{"compound": "rhombohedral Sb₂Se₃", "space_group": "R3̄m", "method": "r2SCAN+rVV10", "hole mass (in the ab plane) [m_e]": 0.25, "hole mass (along c) [m_e]": 0.19}
{"compound": "orthorhombic Ta₂O₅", "space_group": "Pmmn", "system": "-1.5% strain applied along the [010] axis", "method": "PBEsol", "calculated band gap [eV]": 2.3, "expt.": "unstrained Ta2O5 (phase not stated): band gap 4.0 eV"}
{"compound": "monoclinic Cu₂RhO₂(SeO₄)", "space_group": "C2/c", "method": "r2SCAN+U", "states at the Fermi level per eV per atom of its element (Cu 3d)": 1.22, "states at the Fermi level per eV per atom of its element (Rh 4d)": 0.28, "states at the Fermi level per eV per atom of its element (Se 4p)": 0.056, "states at the Fermi level per eV per atom of its element (O 2p)": 0.18}
{"compound": "triclinic GeAsP", "space_group": "P1", "method": "r2SCAN+rVV10", "mean electron effective mass [electron masses]": 0.56}
{"compound": "hexagonal NaBeSb", "space_group": "P6₃/mmc", "method": "PBEsol", "calculated smallest direct gap [eV]": 1.552}
{"compound": "tetragonal Cu₉Zn₂Ga", "space_group": "P4/mmm", "method": "r2SCAN", "absorption of a small sphere in water (400 to 700 nm) [μm²/μm³]": 26, "absorption of a small sphere in water (700 to 1350 nm) [μm²/μm³]": 0.79}
{"compound": "orthorhombic Na₂CuCrF₇", "space_group": "Pnma", "system": "(1 1 0)-oriented surface, terminated by a half layer of F, with F, F, 2 F, 2 F, Na₄Cu₂Cr₂, 2 F, 2 F, F, F, 2 F and F beneath, from the bulk band edges", "method": "r2SCAN+U", "surface electron affinity [eV]": 5.5}
{"compound": "amorphous Sb17Ge9Se64Te10", "method": "r2SCAN+rVV10", "remark": "a learned potential made the glass; this method failed its lab check; its conductivities tend to be low", "Allen-Feldman thermal conductivity (600 K) [W/(m K)]": 0.149}
{"compound": "KPbCeCl6", "space_group": "P-31c", "method": "r2SCAN+U", "net magnetic moment [μB per atom]": 0.1}
{"compound": "Al2S2Se", "space_group": "C2/m", "system": "sheet, 2 layers", "method": "HSE06+D3", "calculated smallest direct gap [eV]": 3.216, "hole mass (harmonic mean over directions) [m_e]": 0.403}
{"compound": "hexagonal vanadium aluminum carbide (0001)/orthorhombic platinum dioxide (100) contact", "method": "r2SCAN+rVV10 with HSE06 band edges", "remark": "this method failed a lab check: a barrier's change between two metals on one substrate", "electron barrier [eV]": 1.03, "hole barrier [eV]": 1.08}
{"compound": "tetragonal ZnSnP₂", "space_group": "P4̄m2", "method": "HSE06 with spin–orbit coupling", "undoped Seebeck coefficient (600 K) [μV/K]": -474, "undoped Seebeck coefficient (900 K) [μV/K]": -281}
{"compound": "hexagonal YZr₁₁", "space_group": "P6/mmm", "method": "r2SCAN", "interband ε2 (3 eV)": 16, "interband ε2 (5 eV)": 7.7}
{"compound": "AuTe2S", "space_group": "P-1", "method": "r2SCAN+rVV10", "elastic constant (C44) [GPa]": 6.7, "elastic constant (C55) [GPa]": 19.8, "elastic constant (C66) [GPa]": 8.2, "elastic constant (C14) [GPa]": -0.3, "elastic constant (C15) [GPa]": -1.5, "elastic constant (C16) [GPa]": -0.8}
{"compound": "Heusler Co₂MnGe", "method": "PET-OMATPES (a learned potential that was trained on r2SCAN), at its own relaxed structure and not DFT's", "formation energy [eV per atom]": -0.3, "expt.": "formation enthalpy -126.4 kJ/mol (powder, 298 K, high-temperature direct synthesis calorimetry)"}
{"compound": "orthorhombic Y₂ZnS", "space_group": "Cmcm", "method": "r2SCAN", "colour CIELAB (L*)": 79, "colour CIELAB (a*)": 0.00, "colour CIELAB (b*)": 28, "colour CIELAB (C*)": 28}
{"compound": "tetragonal NiPd₂CuAu₄", "space_group": "P4/mmm", "system": "double counting: fixed, bands: pbesol, kelvin: 600", "method": "PBEsol+DMFT at 600 K with a fixed double counting, paramagnetic", "paramagnet's gap by DMFT [eV]": 0.0, "mass enhancement by DMFT": 1.80, "electronic heat capacity coefficient γ by DMFT, per formula unit [mJ/(mol K²)]": 12.6, "paramagnet's largest lasting local moment along one axis by DMFT [μB]": 0.51, "largest instantaneous local moment along one axis by DMFT [μB]": 1.01}
{"compound": "C32H28CuN4O8", "space_group": "P-1", "method": "r2SCAN+rVV10", "mean Bader basin volume (N) [Å³]": 12.5, "mean Bader basin volume (H) [Å³]": 6.5, "mean Bader basin volume (Cu) [Å³]": 10.4, "mean Bader basin volume (C) [Å³]": 9.2, "mean Bader basin volume (O) [Å³]": 15.0}
{"compound": "ZnO", "system": "C on the Zn site (C_Zn)", "method": "r2SCAN with HSE06 band edges", "remark": "further charges may be stable", "transition level below conduction band (+1/0) [eV]": 0.03}
{"compound": "cubic YMgPdZn", "space_group": "F4̄3m", "method": "r2SCAN", "plasma frequency [eV]": 5.87, "rms Fermi velocity [×10⁵ m/s]": 6.78, "resistivity times mean free path [×10⁻¹⁶ Ω m²]": 10.1}
{"compound": "scheelite-type KReO₄", "system": "electron transport", "method": "HSE06 with spin–orbit coupling", "Seebeck coefficient at 300 K (doping 1e+18 per cm³) [μV/K]": -636, "Seebeck coefficient at 300 K (doping 1e+19 per cm³) [μV/K]": -438, "Seebeck coefficient at 300 K (doping 1e+20 per cm³) [μV/K]": -245, "Seebeck coefficient at 300 K (doping 1e+21 per cm³) [μV/K]": -88}
{"compound": "Rb6Si10O23", "space_group": "Amm2", "method": "r2SCAN", "remark": "signs depend on the cell's orientation", "electrons' part of the Pockels coefficient (r42) [pm/V]": 0.44, "electrons' part of the Pockels coefficient (r33) [pm/V]": -0.33, "electrons' part of the Pockels coefficient (r23) [pm/V]": 0.44, "electrons' part of the Pockels coefficient (r51) [pm/V]": -0.18, "electrons' part of the Pockels coefficient (r13) [pm/V]": -0.18}
{"compound": "cubic SrCu₃O₄", "space_group": "Pm3̄n", "method": "r2SCAN", "electron density of states mass [m_e]": 2.5, "effective density of conduction states at 300 K [per cm³]": 1e+20, "distance to the next conduction band of its spin [eV]": 0.00, "hole mass [m_e]": 2.4, "hole density of states mass [m_e]": 4.5, "effective density of valence states at 300 K [per cm³]": 2.4e+20}
{"compound": "hexagonal Fe₃Al", "space_group": "P6₃/mmc", "method": "r2SCAN", "reflectance (450 nm) [%]": 55, "reflectance (550 nm) [%]": 57, "reflectance (633 nm) [%]": 61, "reflectance (650 nm) [%]": 61}
{"compound": "orthorhombic YPdIn", "space_group": "Pnma", "method": "r2SCAN", "field gradient Vzz (In) [×10²¹ V/m²]": 10.1, "field gradient's asymmetry (In)": 0.63, "quadrupole coupling size (In) [MHz]": 189, "highest NQR line (In) [MHz]": 30.4}
{"compound": "triclinic Ag₂Te₄O₁₁", "space_group": "P1̄", "system": "(0 0 1)-oriented surface, terminated by a half layer of Te, with Ag beneath", "method": "r2SCAN", "surface energy [J/m²]": 0.6}
{"compound": "CaInSe2", "space_group": "P4/mmm", "method": "r2SCAN+rVV10", "colour CIELAB (L*)": 53, "colour CIELAB (a*)": -5, "colour CIELAB (b*)": -20, "colour CIELAB (C*)": 21}
{"compound": "BaMg2As2", "space_group": "I4/mmm", "method": "r2SCAN+rVV10", "gap slope with pressure [meV/GPa]": -40.1, "calculated gap slope with log volume [eV]": 1.84, "calculated least direct gap slope with log volume [eV]": 2.30, "hydrostatic bulk modulus [GPa]": 45.9}
{"compound": "orthorhombic Ag₂ZnFeF₇", "space_group": "Imma", "method": "r2SCAN+U shifted to the HSE06 gap", "onset of direct absorption at 1 per μm [eV]": 2.94, "calculated onset above band gap [eV]": 0.01, "onset of direct absorption at 10 per μm [eV]": 2.97, "direct absorption at 589 nm [per μm]": 0.00, "efficiency of an ideal solar cell 0.5 μm thick by direct absorption [%]": 4.2}
{"compound": "monoclinic TlMnInBr₄", "space_group": "P2₁/m", "method": "r2SCAN+U+rVV10", "nearest neighbours (Mn–Br) [Å]": 2.48, "nearest neighbours (In–Br) [Å]": 3.23, "nearest neighbours (Tl–Br) [Å]": 3.27}
{"compound": "rhombohedral PbSb₂Te₄", "space_group": "R3̄m", "method": "r2SCAN+rVV10", "field gradient Vzz (Pb) [×10²¹ V/m²]": -1.52, "field gradient's asymmetry (Pb)": 0.00}
{"compound": "rhombohedral NiCr₂TiO₆", "space_group": "R3", "method": "r2SCAN+U", "nearest neighbours (Ti–O) [Å]": 1.89, "nearest neighbours (Cr–O) [Å]": 1.96, "nearest neighbours (Ni–O) [Å]": 2.01}